AlCWZr [P-3m1, No. 164] / BEEF-vdW / volume 15 Å³ per atom
Fe5Hf [F-43m, No. 216], under 2.5 GPa / HSE06 hybrid DFT / net moment 2.0 μB per atom
cubic barium titanium oxide [Pm-3m, No. 221] / HSE06 hybrid DFT / computed least direct gap 3.33 eV / computed band gap with spin-orbit coupling 3.24 eV / density 6.16 g/cm³ / energy above competing phases 12 meV/atom [experiment: band gap = 3.41 eV (thermal gap from high-temperature equilibrium conductivity (above 600 C), conductivity minimum vs PO2), density = 6 g/cm³ (cubic perovskite)]
N3ScTi3 [Pm-3m, No. 221] / r2SCAN meta-GGA / volume 11 Å³ per atom
zirconium(10-10) on cadmium diphosphide (100) / r²SCAN+rVV10 (remark: this method failed a lab check: work of separation) / work of separation 2.66 J/m²
GePb2Se8Si [C2/m, No. 12] / r²SCAN+rVV10 / volume 25 Å³ per atom
C16H28Mg3N2O24 [P-1, No. 2] / r²SCAN+rVV10 / energy above hull 93 meV/atom / cohesive energy 4.76 eV/atom / density 1.84 g/cm³
PmRb2SmTe4 [P2/m, No. 10] / r²SCAN+rVV10 shifted to the HSE06 gap / refractive index at long wavelengths 2.49 / electronic permittivity 6.21 / refractive index at 589 nm 2.83 / birefringence at long wavelengths 0.169 / birefringence at 589 nm 0.325 / onset of direct absorption at 1 per μm 2.66 eV
IrRuSc4 [I422, No. 97], under 4 GPa / r²SCAN+SOC / volume 19 Å³ per atom
FeIr4Ga3 [P4/mmm] / r2SCAN meta-GGA / interband ε2 (3 eV) 17 / interband ε2 (5 eV) 7.8
CuY [Pm-3m, No. 221] / r2SCAN meta-GGA / plasma frequency 5.36 eV / rms Fermi velocity 6.55 ×10⁵ m/s / resistivity times mean free path 11.3 ×10⁻¹⁶ Ω m²
As2GeTe4 [R-3m, No. 166] / r2SCAN meta-GGA (remark: doubtful: it includes the strain energy of another functional's geometry) / energy of formation 0.0 eV per atom
In4Rh2Sc5(110) surface [Pbam, No. 55], outermost layer In, subsurface In and In / r2SCAN meta-GGA / work function 4.3 eV
YZn12(110) surface [I4/mmm, No. 139], outermost layer a half layer of Zn, subsurface 2 Zn and 2 Zn / r2SCAN meta-GGA / surface energy 1.3 J/m²
GeIn2Li2S6 [Cc, No. 9] / HSE06 hybrid DFT / volume 23 Å³ per atom [experiment: volume = 22.29 Å³/atom (296 K, diffraction)]
Br6InNa2Tl3 [C2/m, No. 12] / r²SCAN + SOC / valence spin splitting 0.00 meV / valence spin splitting coefficient α 0.00 eV Å / conduction spin splitting 0.00 meV / conduction spin splitting coefficient α 0.00 eV Å
Ba2PbS6U [C2/m, No. 12] / HSE06 hybrid DFT / computed least direct gap 1.76 eV / computed band gap with spin-orbit coupling 1.08 eV / computed least direct gap with spin-orbit coupling 1.35 eV
I4/mmm Ba4Sb2O(001) on P63mc ZnO(10-10) / r²SCAN+rVV10 / work of separation 1.54 J/m² / shortest distance across 2.44 Å / interface dipole -1.31 eV
MnP-type vanadium(II) sulfide(110) surface, 4.1 Å slab / r2SCAN meta-GGA / mean distance to the nearest neighbour 2.259 Å / distance between the film's outermost nuclei 4.217 Å / shortest distance between two atoms 2.229 Å
AgZn2AlS4 [I-42m], interstitial H / r²SCAN with HSE06 band edges / zero phonon line (hole capture at charge -1) 1.60 eV / relaxation energy (hole capture at charge -1) 0.83 eV / classical barrier to nonradiative capture (hole capture at charge -1) 0.18 eV / emission peak if radiative (hole capture at charge -1) 0.77 eV
alpha-BiB3O6 [C2] / PBEsol, Reuss's bound at 300 K, on the crystal relaxed again in that / bulk modulus 26 GPa [experiment: bulk modulus = 38 GPa (high-pressure powder XRD)]
PbVF6 [R-3m] / HSE06 hybrid DFT / largest spin moment on one atom 0.954 μB
sulvanite Cu3S4V / TASK / computed excess of the least direct gap over the band gap in TASK 0.29 eV
B4O11Sc2Sr2 [P-1, No. 2], strontium on the scandium site, under the most favorable growth conditions for the defect / r²SCAN with HSE06 band edges (remark: further charges may be stable) / formation energy with Fermi level at valence band top (charge 0) 2.00 eV / formation energy with Fermi level at valence band top (charge -1) 3.57 eV